Computed values

Compound & Space group & System & Functional & Remark & Result & experiment \\
\hline
normal spinel magnesium aluminate & - & point defect Pr$_{\mathrm{Mg}}$ & r2SCAN with HSE06 band edges & further charges may be stable & ZPL energy for hole capture by the 0 charge state 6.72 eV; structural relaxation energy after a defect of charge 0 captures a hole 0.99 eV; average phonon energy for hole capture in charge state 0 91 meV; Huang–Rhys factor S (lower bound, hole capture, q = 0) 10.9; classical barrier for nonradiative hole capture in charge state 0 8.30 eV; peak emission energy E$_{em}$ for hole capture at charge 0 (if radiative) 5.73 eV & - \\
Ba$_2$HfTiO$_6$ & P4mm & point defect F$_{\mathrm{O}}$, 1b site (0.5, 0.5, 0.96), under growth conditions most favorable to the defect & r2SCAN with HSE06 band edges & further charges may be stable & formation energy E$_f$ of the defect with charge +1 for a Fermi level at the top of the valence band -3.46 eV; formation energy E$_f$ of the defect with charge 0 for a Fermi level at the top of the valence band 0.02 eV & - \\
Ce3Co11B4 & P6/mmm & - & DFT-r2SCAN & - & average volume per atom 12 Å³/atom & volume = 12.15 Å³/atom (diffraction) \\
4H-ZnS & P63mc & Fe on Zn's site, site 2a at 0 0 0, in the growth that favours it most & r2SCAN with HSE06 band edges & - & formation energy E$_f$ of the defect with charge +1 for a Fermi level at the top of the valence band -0.83 eV; formation energy E$_f$ of the defect with charge 0 for a Fermi level at the top of the valence band 0.26 eV; formation energy E$_f$ of the defect with charge -1 for a Fermi level at the top of the valence band 3.15 eV & - \\
Mo$_4$S$_5$Se$_2$Te & Pm & isolated sheet, 1L nanosheet & r2SCAN+D3(BJ) & - & energy of cleavage 0.4 J/m² & - \\
Ag7Cu & P4/mmm & +2% biaxial strain in the (110) plane & GFN1-xTB (tight binding) & - & average volume per atom 18 Å³/atom & - \\
LuTaC$_2$ & R$\bar{3}$m & - & DFT-PBEsol & - & DOS within ~0.2 eV of E$_F$ 0.161 states/eV per atom; average Fermi velocity 5.417 10⁵ m/s; Voigt–Reuss–Hill shear modulus 178.9 GPa; VRH-averaged elastic modulus E 428.2 GPa; C$_{11}$ 477.1 GPa; C$_{12}$ 110.8 GPa & - \\
Mg8Rh2Pd & C2/m & - & DFT-r2SCAN & - & average Bader charge of Mg 1.45 e; average Bader charge of Rh -4.00 e; average Bader charge of Pd -3.59 e & - \\
BiZn$_2$VO$_6$ & P$\bar{1}$ & - & DFT-r2SCAN & - & theoretical density 6.22 g cm⁻³; energy relative to the most stable decomposition products 3 meV atom⁻¹; cohesive energy (E$_{coh}$) 4.62 eV/atom & - \\
SrYPt2As2 & P63/mmc & - & DFT-r2SCAN & - & resistivity temperature coefficient α at 300 K 0.35 % per K; resistivity ρ at T = 77 K 6.4 μΩ cm; resistivity of a 8 nm nanowire along the most favorable of the three axes at 300 K 34 μΩ cm; 300 K current-weighted mean free path of conduction electrons 6.7 nm; Drude lifetime τ$_D$ at T = 300 K 10 fs; electronic heat conductivity λ$_e$ at 300 K by the Wiedemann–Franz–Lorenz law 23 W/m·K & - \\
LiBa$_2$Fe$_2$N$_3$ & C2/c & for T = 300 K & DFT-r2SCAN & - & cubic anharmonicity of the forces at classical thermal amplitudes as a percentage of the harmonic term 21; four-phonon share of heat-carrying phonon scattering in per cent 5; percentage contribution of tunneling to thermal conductivity 6 & - \\
BaGa2Al2 & I4/mmm & - & DFT-r2SCAN & metallic, and in good metals electrons carry most of the heat & Wiedemann–Franz estimate of the electron thermal conductivity in PBEsol at 300 K 27 W/m·K; bulk/shear modulus ratio 1.68; longitudinal acoustic velocity 4.48 km s⁻¹; transverse elastic wave velocity v$_t$ 2.58 km s⁻¹; mean sound velocity v$_m$ 2.86 km s⁻¹; Debye temp. 299 K; κ$_L$,min 0.66 W/m·K & - \\
V$_3$B$_4$ & Immm & interchange of one B atom and one V atom, charge: 0 & DFT-r2SCAN & ends as another defect, in which an exchanged atom lies far from the site that it was given & defect formation energy E$_{form}$ of a closely spaced antisite pair 7.47 eV & - \\
La$_4$Ni & I4/m & - & DFT-r2SCAN & - & L* 84; redness (a*) -1; CIELAB b* (+ yellow, − blue) 1; metric chroma C*$_{ab}$ 2 & - \\
half-Heusler ScRhTe & - & - & r2SCAN+rVV10 & - & net magnetization 0.0 μ_B/atom & - \\
Rb$_3$Sr$_2$UO$_6$ & C2/m & - & r2SCAN+U & - & F$_{vib}$ including zero-point energy at 50 K 41 meV atom⁻¹; F$_{vib}$ including zero-point energy at 100 K 38 meV atom⁻¹; F$_{vib}$ including zero-point energy at 200 K 21 meV atom⁻¹; F$_{vib}$ including zero-point energy at 298 K -5 meV atom⁻¹; F$_{vib}$ including zero-point energy at 600 K -126 meV atom⁻¹; F$_{vib}$ including zero-point energy at 1000 K -345 meV atom⁻¹ & - \\
LaMnGa3 & I-4m2 & - & DFT-r2SCAN & - & magnitude of e²qQ/h at the Mn site 33.0 MHz; highest nuclear quadrupole resonance frequency of manganese 9.91 MHz & - \\
Ba$_3$La$_2$Ti$_2$Nb$_2$O$_{15}$ & P$\bar{3}$m1 & - & DFT-r2SCAN & - & magnitude of e²qQ/h at the Ti site 4.62 MHz; highest nuclear quadrupole resonance frequency of titanium 0.990 MHz; zz component of the Nb electric-field-gradient tensor in its principal axis system 8.91 ×10²¹ V/m²; EFG asymmetry (Nb) 0.00; magnitude of e²qQ/h at the Nb site 69.0 MHz; highest nuclear quadrupole resonance frequency of niobium 11.5 MHz & - \\
InSbTe$_2$ & P2$_1$/m & - & DFT-HSE06 & - & calculated band gap including spin-orbit coupling 0.00 eV & - \\
UB4O8 & C2/c & at 300 K & r2SCAN+U & - & a-axis lattice thermal conductivity of a single 100 nm grain 6.0 W/m·K; κ$_L$ ∥ b (within one 100 nm grain) 8.0 W/m·K; c-axis κ$_{ph}$ within one 100 nm crystallite 8.0 W/m·K & - \\
Sc2ZrRu & Immm & - & DFT-r2SCAN & - & worst-axis resistivity scaling figure of merit ρ$_0$ × λ 17.4 ×10⁻¹⁶ Ω m² & - \\
CaLa$_2$Se$_4$ & I$\bar{4}$2d & - & r2SCAN+rVV10 and r2SCAN & signs depend on the cell's orientation & piezo coefficient d14 -10.4 pC/N; piezo coefficient d36 -12.0 pC/N & - \\
PtCu$_4$Si & C2/m & - & DFT-r2SCAN & - & average volume per atom 12 Å³/atom & - \\
Y2CoNi3As4 & P-4m2 & - & r2SCAN with spin–orbit coupling & - & magnetic polarization J (spin only) 0.11 T & - \\
Y$_5$Co$_2$B$_6$ & R$\bar{3}$m & - & DFT-r2SCAN & - & worst-axis resistivity scaling figure of merit ρ$_0$ × λ 91.4 ×10⁻¹⁶ Ω m² & - \\
ScZrRuZn & F-43m & - & DFT-r2SCAN & - & L* 76; redness (a*) -5; CIELAB b* (+ yellow, − blue) 4; metric chroma C*$_{ab}$ 6 & - \\
LuScTa$_2$O$_8$ & P2 & (100)-plane biaxial strain: +0.75% & DFT-r2SCAN & - & longest center-to-vertex distance in the Sc coordination polyhedron 2.204 Å; out-of-plane strain ε$_⊥$ for the (100) orientation -0.750 % & - \\
ferberite (FeWO4) & P2/c & - & r2SCAN+U & - & calculated band gap 1.8 eV & - \\
NbNiRuIr & Pmmm & - & DFT-r2SCAN & - & mean Bader atomic volume of niobium 11.6 Å^3; mean Bader atomic volume of nickel 11.2 Å^3; mean Bader atomic volume of ruthenium 15.0 Å^3; mean Bader atomic volume of iridium 17.6 Å^3 & - \\
Nb$_{12}$WAl$_3$ & Pmmm & - & DFT-r2SCAN & - & incompressibility 177 GPa & - \\
CuZn2InSe4 & I-42m & Pm on In's site, in the growth that favours it most & r2SCAN with HSE06 band edges & - & formation energy E$_f$ of the defect with charge 0 for a Fermi level at the top of the valence band 1.25 eV & - \\
SrTbAuTe$_3$ & Cmcm & - & r2SCAN+rVV10 shifted to the HSE06 gap & - & n(0) 3.03; high-frequency dielectric constant 9.17; n at 589 nm 3.51; double refraction at long wavelengths 0.039; optical birefringence at 589 nm 0.115; threshold energy for direct absorption of 1 per micrometer 1.55 eV & - \\